First-principles data

DFT (r2SCAN) predicts that C₈Ca₅Fe₂O₂₄ (space group P1) has a magnetic moment of 0.00 μB/atom.
r²SCAN+D3(BJ) predicts that C₄O₂Se₄ (space group P2₁/c) (+1.5% biaxial strain in the (010) plane, other dimensions held) has a harmonic average of the effective mass of holes over crystal directions of 3.385 m0, an energy relative to the unstrained structure of 1.043 meV/atom and a ⟨σ∥⟩ (tension positive) of 0.544 GPa.
SevenNet-0 (machine-learned potential) predicts that AsIn₈N₂P₃Sb₂ (space group C2) has an E_f of 0.01 eV/atom.
r²SCAN+U+rVV10 gives CrF₆Ge₂ (space group C2/c) an average partial charge on chromium by Bader partitioning of 1.63 e, an average partial charge on germanium by Bader partitioning of 1.52 e and an average partial charge on fluorine by Bader partitioning of -0.78 e.
r²SCAN+rVV10 predicts that cubic lanthanum aluminate (110) with a cubic LaMg(110) overlayer (remark: this method failed a lab check: work of separation) has a work of separation (WoS) of 2.37 J m⁻².
DFT (r2SCAN) gives Rh₂SiV (space group Cmcm) a (ρλ)_max (worst transport axis) of 37.4 ×10⁻¹⁶ Ω m².
r²SCAN+rVV10 predicts that β-ZrMo₂O₈(201̄) with a 413 MAX phase AlTi₄N₃(0001) overlayer has a shortest interatomic distance across the interface of 1.95 Å and an interface dipole of -0.0860 eV.
DFT (r2SCAN) gives Ca3MgPt3 (space group Cmcm) an imaginary part of the dielectric constant due to interband transitions at 0.5 eV of 48, an imaginary part of the dielectric constant due to interband transitions at 0.75 eV of 34, an imaginary part of the dielectric constant due to interband transitions at 1 eV of 32, an imaginary part of the dielectric constant due to interband transitions at 1.25 eV of 23, an imaginary part of the dielectric constant due to interband transitions at 1.5 eV of 14 and an imaginary part of the dielectric constant due to interband transitions at 2 eV of 11.
r²SCAN+rVV10 predicts that HgAuF5 (space group P-1) has an E_f of -1.39 eV/atom.
r²SCAN+U gives Cr₂O₈TaZr (space group Cmmm) (remark: has imaginary modes; without LO-TO splitting) a highest optical phonon frequency at Γ of 814 cm^-1.
r²SCAN with HSE06 band edges gives Sr on Ba's site in BaSO4 (space group Pnma) a trap level Et − Ev (0/2-) of 6.24 eV and a trap depth Ec − Et (0/2-) of 1.88 eV.
derived from HSE06, and from the study of a defect (r²SCAN, against HSE06's band edges) gives Li on the Zn site (LiZn) in CdS₂Zn (space group P4̄m2) a depth of the dopant acceptor level from the nearest band edge of 0.26 eV.
PBEsol+DMFT predicts that As on the P site (AsP) in BaFe₂O₈P₂ (space group R3̄) (1 in 8) has a largest long-lived d-shell local moment in the paramagnetic state of 3.855 μB and a largest unscreened (instantaneous) d-shell local moment of 3.874 μB.
PET-OMAD-S+D3(BJ) (machine-learned potential) predicts that Al7As6Sb (space group R3m) has a VRH shear modulus G of 33.85 GPa, a VRH Young's modulus of 87.27 GPa, a c11 of 119.1 GPa, a c12 of 46.19 GPa, a c13 of 39.19 GPa and a c33 of 133.2 GPa.
r²SCAN+rVV10 shifted to the HSE06 gap predicts that C₂₄H₃₂CuN₈O₄S₂ (space group P1̄) has an index of refraction at 19° to the b-axis for a wavelength of 589 nm of 1.64, a refractive index at 589 nm in a direction 43° from the a axis of 1.72 and a refractive index (589 nm, 42° from c) of 1.86.
r²SCAN with HSE06 band edges predicts that a vanadium self-interstitial in lanthanum vanadate (LaVO₄) (space group P2₁/c) has a trap level Et − Ev (5+/4+) of 1.50 eV, a trap depth Ec − Et (5+/4+) of 3.65 eV, a trap level Et − Ev (4+/3+) of 2.18 eV, a trap depth Ec − Et (4+/3+) of 2.97 eV, a trap level Et − Ev (3+/2+) of 2.58 eV and a trap depth Ec − Et (3+/2+) of 2.57 eV.
r²SCAN with HSE06 band edges predicts that Ar in an interstitial position (Arᵢ) in B-tantala (in the growth that favours it most) (remark: further charges may be stable) has a formation energy E_f of the defect with charge +3 for a Fermi level at the top of the valence band of 0.22 eV, a formation energy E_f of the defect with charge +2 for a Fermi level at the top of the valence band of 1.84 eV, a formation energy E_f of the defect with charge +1 for a Fermi level at the top of the valence band of 3.68 eV, a formation energy E_f of the defect with charge 0 for a Fermi level at the top of the valence band of 5.04 eV and a formation energy E_f of the defect with charge -1 for a Fermi level at the top of the valence band of 9.79 eV.
r²SCAN+rVV10 gives C₅H₃NO₅ (space group C2/c) a distance to the convex hull of 466 meV/atom, a crystal binding energy relative to isolated atoms of 5.04 eV/atom and a theoretical density of 1.79 g/cm³.
DFT-PBEsol gives Nb₃Si₂ (space group P4/mbm) an ab-plane electron-phonon resistivity at room temperature of 37.14 μΩ·cm, a phonon-limited resistivity along the c axis at room temperature of 86.23 μΩ·cm, an electron-phonon coupling constant λ of 0.686 and an electron mean free path λ (300 K) of 2.974 nm.
HSE06+D3 predicts that AlSb (space group F-43m) (remark: without LO-TO splitting) has a highest optical phonon frequency at Γ of 334 cm^-1. In the lab, it shows a highest zone-centre phonon of 319 cm⁻¹ (infrared reststrahlen reflectivity).
SCAN predicts that AgInO (space group Cmme) (at 2.5 GPa) has a density of states within about 0.4 eV of the Fermi energy of 0.125 states/eV per atom.
DFT (r2SCAN) gives the 119Sn Mössbauer spectrum of CoMgRhSn (space group F4̄3m) a Sn IS vs. CaSnO₃ or SnO₂ of 1.23 mm/s, a quadrupole splitting (QS) at the Sn site of 0.07 mm/s, an electric field gradient Vzz at Sn of -0.80 ×10²¹ V/m² and a ηQ(Sn) of 0.69.
r²SCAN+rVV10 gives paralaurionite (lead hydroxychloride) an E_f of -1.33 eV/atom. Experimentally, Pb(OH)Cl (laurionite, Pnma) has a formation enthalpy of -110.1 kcal/mol.
DFT (r2SCAN) gives the (100) surface of Ni2GaS3 (space group Pnma) a work function φ of 5.47 eV.
DFT (r2SCAN) gives GaNd₃NiS₇ (space group P6₃) an rms atomic displacement of neodymium per Cartesian direction at 0 K of 0.037 Å, an rms atomic displacement of nickel per Cartesian direction at 0 K of 0.047 Å, an rms atomic displacement of gallium per Cartesian direction at 0 K of 0.043 Å and an rms atomic displacement of sulfur per Cartesian direction at 0 K of 0.051 Å.
BEEF-vdW predicts that CoFe₂Sn (space group F4̄3m) has a density of states within about 0.2 eV of the Fermi energy of 0.781 states/eV per atom, a Fermi velocity averaged over the Fermi surface of 3.138 10⁵ m/s, a spin polarization near EF of -38.84 %, a VRH shear modulus G of 59.34 GPa, a VRH Young's modulus of 157.1 GPa and a c11 of 185.2 GPa.
DFT (r2SCAN) gives O₂PbV (space group R3̄m) (+1% uniaxial strain along [1-100]) a magnetic moment of 0.46 μB/atom.
DFT (LDA) gives CoSn₂Y (space group Cmcm) a density of states within about 0.2 eV of the Fermi energy of 0.518 states/eV per atom.
DFT (r2SCAN) predicts that a neutral S vacancy (VS) in CdMg₂S₄Zn (space group I4̄2m) (S-rich) has an energy of formation of 3.86 eV.
DFT-PBEsol predicts that Pd₅PtSc₄Zr₂ (space group C2/m) (remark: doubtful: the cell and its end members may not have kept one structure) has an excess enthalpy over a mechanical mixture of Immm Sc₂ZrPt₃ and Immm Sc₂ZrPd₃ of 3.310 meV/atom.
DFT (r2SCAN) predicts that Nb2Ni3Pt4 (space group C2/m) has a 400–700 nm absorption cross section per volume of a sphere in water in the small-particle limit of 7.8 μm²/μm³ and a 700–1350 nm absorption cross section per volume of a sphere in water in the small-particle limit of 3.5 μm²/μm³.
r²SCAN-L gives InP₂Zn₂ (space group I4/mmm) a density of states within about 0.2 eV of the Fermi energy of 0.388 states/eV per atom.